Computed values

PaTaVO6 (space group P-31c)
functional: HSE06 hybrid DFT
max. abs. magnetic moment per V atom (within atomic spheres): 2.34 μ_B

delafossite AgInO2 (space group R-3m)
functional: DFT (PBEsol)
lattice parameter a: 3.283 Å
unit-cell edge length c: 18.82 Å
D_calc: 7.223 g cm⁻³
mean nearest-neighbour distance: 2.090 Å
shortest Ag nearest-neighbour distance: 2.060 Å
distance from Ag to its farthest first-shell neighbor: 2.060 Å
experiment: a = 3.277, c = 18.878 Å (diffraction)

RuZnSi4 (space group I4/mcm)
functional: HSE06 hybrid DFT
computed E_g: 0.00 eV

amorphous In14Sb10Te76
functional: r²SCAN+rVV10
remark: a learned potential made the glass; this method failed its lab check; its conductivities tend to be low
Allen–Feldman thermal conductivity κ_AF at T = 100 K: 0.131 W/m·K
Allen–Feldman thermal conductivity κ_AF at T = 150 K: 0.135 W/m·K
Allen–Feldman thermal conductivity κ_AF at T = 200 K: 0.137 W/m·K
Allen–Feldman thermal conductivity κ_AF at T = 250 K: 0.138 W/m·K
Allen–Feldman thermal conductivity κ_AF at T = 400 K: 0.139 W/m·K
Allen–Feldman thermal conductivity κ_AF at T = 500 K: 0.139 W/m·K

CePdGe (space group Pnma)
functional: r2SCAN meta-GGA
per-atom electron population of the occupied Ce(5d) states: 2.1
band center ε_5d − E_F of occupied Ce states: -2.57 eV
per-atom electron population of the occupied Ce(4f) states: 1.2
band center ε_4f − E_F of occupied Ce states: -0.31 eV
per-atom electron population of the occupied Pd(4d) states: 9.2
band center ε_4d − E_F of occupied Pd states: -3.32 eV

Sb6O13 (space group P2_1/m)
functional: r2SCAN meta-GGA
average electron effective mass: 0.58 m_0

ZnRhF5 (space group C2/c), zinc interstitial (Zn(i))
functional: r²SCAN with HSE06 band edges
remark: further charges may be stable
zero-phonon line for hole capture in charge state +1: 1.90 eV
Franck–Condon shift for hole capture at charge +1: 0.80 eV
mean energy of the phonons coupled to hole capture by a centre of charge +1: 45 meV
Huang–Rhys factor S (lower bound, hole capture, q = +1): 17.8
classical hole capture barrier (q = +1): 0.37 eV
peak photon energy emitted if hole capture by the +1 charge state is radiative: 1.10 eV

NiIr2Sn4 (space group R-3m)
functional: r2SCAN meta-GGA
mean net atomic charge of Ni from Bader analysis: -0.24 e
mean net atomic charge of Ir from Bader analysis: -1.22 e
mean net atomic charge of Sn from Bader analysis: 0.67 e

KNaWO2F4 (space group P4/nmm)
functional: r2SCAN meta-GGA
remark: has imaginary modes
most imaginary phonon frequency: -41 cm^-1
maximum phonon frequency: 965 cm^-1
zone-center wavenumber ν_LO of the highest longitudinal mode: 965 cm^-1

BaRhCuZn (space group R3m)
functional: r2SCAN meta-GGA
Drude plasma frequency: 4.4 eV
Fermi-surface rms of the electron group velocity: 0.58 ×10⁶ m/s
total DOS at the Fermi level (both spins): 0.51 per eV per atom
electron–phonon mass-enhancement parameter λ: 0.37
transport EPC parameter: 0.36
median phonon energy weighted by α_tr²F(ω)/ω: 9.4 meV

ZrV3C2N2 (space group Pmmm)
functional: DFT (PBEsol)
softest optical mode frequency at q = 0 (negative if unstable): -62.22 cm^-1

SeO2Cl2 (space group Fdd2)
functional: rev-vdW-DF2
volume: 22.7 Å3/atom